Computed values

CoLa2BaS5 (#140) (300 K) was studied in r²SCAN, where its phonon thermal conductivity along the a axis equals 1.5 W m⁻¹ K⁻¹, its lattice thermal conductivity κl in the b direction equals 1.5 W m⁻¹ K⁻¹ and its κL along c equals 1.5 W m⁻¹ K⁻¹.

Pb4MgSe5 (#12) was studied in HSE06, where its theoretical VBM–CBM gap equals 1.04 eV.

Within r²SCAN, TiZrB4 (#71) is found to have an unscreened Drude plasma frequency ħω_p of 4.05 eV, a minimum unscreened plasma energy over polarizations of 3.93 eV, a lowest plasmon energy of 21.64 eV, an opaque-surface solar absorptance α_sol of 44 %, a visible light transmittance of a 10 nm film of 22 % and an energy width ΔE of the hyperbolic window of 0.00 eV.

Cu3BiS3 (#19) was studied in r²SCANh, where its cell volume per atom equals 19.4 Å³/atom. When Cu3BiS3 (P212121) is measured, the volume is 19.26 Å³/atom (diffraction).